DFT results

* Cu3Pd5 [P6_3/mcm]: r²SCAN formation energy 0.03 eV per atom
* Br15CoHf6 [Im-3m]: HSE computed band gap 1.94 eV
* double perovskite barium manganese tungstate, neutral vacancy on the Mn sublattice (V_Mn), Mn-rich growth conditions: r2SCAN+U formation energy 3.97 eV
* zircon-type terbium vanadate: HSEsol elastic constant C33 351 GPa, elastic constant C44 50.4 GPa, elastic constant C66 17.0 GPa; vs experimental value: C66 = 13.1 GPa
* AsCuO4Rb2 [P2_1/m]: r²SCAN quadrupole coupling size (As) 51.0 MHz, highest NQR line (As) 28.1 MHz
* CoCu2Ni3 [P-3m1]: EAM (force field) volume 11.2 Å³ per atom
* zinc telluride (ZnTe), Li atom occupying a Zn lattice site (Li_Zn): r2SCAN+rVV10 with HSE06 band edges transition level above valence band (0/-1) 0.07 eV, transition level below conduction band (0/-1) 2.24 eV; vs experimental value: ZnTe (F-43m): defect level above the valence band = 0.06 eV (for Li, acceptor, Zn site, ionization energy), defect level above the valence band = 60.5 meV (for Li, acceptor)
* GaS2V [P-6m2]: r²SCAN magnetic moment 0.00 μB per atom
* LaNiSb [P63/mmc], Bi substituting for Sb, 1 in 8: rev-vdW-DF2 (remark: doubtful: it includes the strain energy of another functional's geometry) substitution energy 0.82 eV
* potassium hexahydroxoplumbate(IV) (K2Pb(OH)6) [R-3], Pb-on-K antisite (Pb_K), atomic chemical potentials pinned by the products of host decomposition: r2SCAN with HSE06 band edges (remark: further charges may be stable) formation energy with Fermi level in mid gap -0.25 eV
* MnPt2 [Immm]: GGA-PBEsol (remark: not the ground state) volume 14.3 Å³ per atom
* Pt3Y5 [P6_3/mcm]: r²SCAN formation energy -1.05 eV per atom